Calculated properties

DFT-r2SCAN run on LiGaO2 in I-42d finished: formation energy from the elements = -2.2 eV/atom
DFT-r2SCAN run on K2PtPaO6 in Fm-3m finished: small-sphere absorption in water over the 400–700 nm range = 0.87 μm²/μm³, small-sphere absorption in water over the 700–1350 nm range = 5.6 μm²/μm³
r²SCAN with spin–orbit coupling run on SrTa2N4 in Cmcm (remark: The undoped crystal's own electrons and holes change the coefficient by 10 μV/K or more up to 10¹⁸ per cm³ at 600 K and up to 10¹⁹ at 900 K, and the second set's often at heavier doping and lower temperature too. Those values, of which some even have their sign reversed, hang on the gap, and on giving electrons and holes the same relaxation time. r2SCAN usually makes a gap too narrow. HSE06 gives these bands a gap of 1.15 eV) finished: intrinsic electrical conductivity divided by the relaxation time at 300 K = 1.2e-05 ×10¹⁸ per Ω m s, intrinsic electrical conductivity divided by the relaxation time at 600 K = 0.018 ×10¹⁸ per Ω m s, intrinsic electrical conductivity divided by the relaxation time at 900 K = 0.26 ×10¹⁸ per Ω m s
HSE06 with spin–orbit coupling run on Sb2O5 in C2/c, conduction-band electrons finished: (S²σ/τ)_max at T = 300 K = 2.1 ×10¹⁰ W/(m K² s), (S²σ/τ)_max at T = 600 K = 5.9 ×10¹⁰ W/(m K² s), (S²σ/τ)_max at T = 900 K = 11 ×10¹⁰ W/(m K² s)
HSEsol run on MgHfPt14 in P4/mmm finished: electronic density of states near the Fermi level (within about 0.4 eV) = 0.770 states/eV per atom
DFT-r2SCAN run on La2PdZn in P21/m finished: unsigned quadrupole coupling constant (QCC) of Zn = 12.5 MHz, highest Zn NQR frequency = 3.69 MHz
r²SCAN+rVV10 with HSE06 band edges run on Ga2Te5 in I4/m, F_Te, Wyckoff position 8h (0.19, 0.33, 0), at the chemical potential limit most favourable to the defect (remark: further charges may be stable) finished: ΔEf(q = +1) with the Fermi energy at the VBM = 0.77 eV, ΔEf(q = -1) with the Fermi energy at the VBM = 2.79 eV
DFT-r2SCAN run on Co2HfGe2 in I4/mmm finished: volume per atom = 14 Å³/atom
r²SCAN+U+rVV10 run on Cs2CaMnCl6 in Fm-3m finished: EFG tensor eigenvalue Vzz for Cs = 0.00 ×10²¹ V/m², EFG tensor eigenvalue Vzz for Ca = 0.00 ×10²¹ V/m², EFG tensor eigenvalue Vzz for Mn = 0.00 ×10²¹ V/m², EFG tensor eigenvalue Vzz for Cl = 6.64 ×10²¹ V/m², electric field gradient asymmetry η at the chlorine nucleus = 0.00, unsigned quadrupole coupling constant (QCC) of Cl = 13.1 MHz
r²SCAN with spin–orbit coupling run on Ag3Ga3SiSe8 in P-4 finished: intrinsic Seebeck coefficient at 900 K = -668 μV K⁻¹
HSE06+BSE run on LiBSiS4 in I-4 finished: n at 589 nm including e–h interaction = 2.524
DFT-r2SCAN run on Ce3NiSiS7 in P63 finished: magnetic polarization J = 0.090 T, degree of spin polarisation at the Fermi energy = 100 %
GFN1-xTB (tight binding) run on MoS2 in P-6m2 (remark: doubtful: it relaxed to a cell whose proportions differ from the given one's by over 8%) finished: volume per atom = 19 Å³/atom [measured: MoS2 (R3m): volume 17.68 Å³/atom (diffraction)]
DFT-r2SCAN run on Mg3Co2P2 in Cmcm finished: CIELAB lightness L* = 72, a* = 3, colour coordinate b* = 8, chroma in the CIE L*a*b* colour space = 8
r²SCAN with HSE06 band edges run on PdGa–AlAs(110) interface (remark: this method failed its lab check) finished: Schottky barrier Φn = 0.99 eV, Schottky barrier Φp = 1.00 eV
DFT-r2SCAN run on PtGeSb in P21/c finished: elastic constant C11 = 223 GPa, elastic constant C12 = 64.4 GPa, elastic constant C13 = 72.0 GPa, elastic constant C22 = 282 GPa, elastic constant C23 = 58.1 GPa, elastic constant C33 = 218 GPa
DFT-r2SCAN run on Mn4InGeC2 in P-6m2 finished: real part of the dielectric constant at a wavelength of 633 nm = 9.0, Im(ε) at 633 nm = 28
ωB97X run on PTlF6 in R-3 finished: theoretical smallest direct gap = 11.96 eV
DFT-r2SCAN run on CuS in F-43m finished: R at λ = 450 nm = 21 %, R at λ = 550 nm = 82 %, R at λ = 633 nm = 88 %, R at λ = 650 nm = 88 %
DFT-r2SCAN run on Sc2RuAu in P4/mmm finished: partial DOS of Sc 3d states at EF per eV and Sc atom = 0.44, partial DOS of Ru 4d states at EF per eV and Ru atom = 0.44, partial DOS of Au 5d states at EF per eV and Au atom = 0.15
r²SCAN+rVV10 run on Tl3Tm3NpS8 in R-3m (remark: 4f levels left out) finished: E_above_hull = 20 meV/atom, ρ = 6.70 g/cm3, total magnetic moment without the 4f contribution = 0.00 μB per formula unit, formation energy per atom including spin-orbit coupling = -1.706 eV/atom
DFT-r2SCAN run on La2Ir4Sn3Sb in P-4m2 (remark: metallic, and in good metals electrons carry most of the heat) finished: ratio of bulk to shear moduli (K/G) = 3.18, longitudinal acoustic velocity = 4.13 km/s, transverse sound velocity = 1.94 km/s, average speed of sound = 2.19 km/s, Debye temperature TD = 233 K, theoretical minimum κL = 0.57 W/(m·K)
r²SCAN shifted to the HSE06 gap run on PuCoSb in F-43m finished: 589 nm absorption coefficient due to k-conserving transitions = 56 per μm, theoretical maximum power conversion efficiency of a 0.5 μm thick solar cell from direct absorption = 14.7 %
HSE06 with spin–orbit coupling run on half-Heusler HfIrSb in F-43m, holes finished: Seebeck coefficient (1e+18 cm⁻³ doping, 300 K) = 479 μV K⁻¹, Seebeck coefficient (1e+19 cm⁻³ doping, 300 K) = 285 μV K⁻¹, Seebeck coefficient (1e+20 cm⁻³ doping, 300 K) = 117 μV K⁻¹, Seebeck coefficient (1e+21 cm⁻³ doping, 300 K) = 38 μV K⁻¹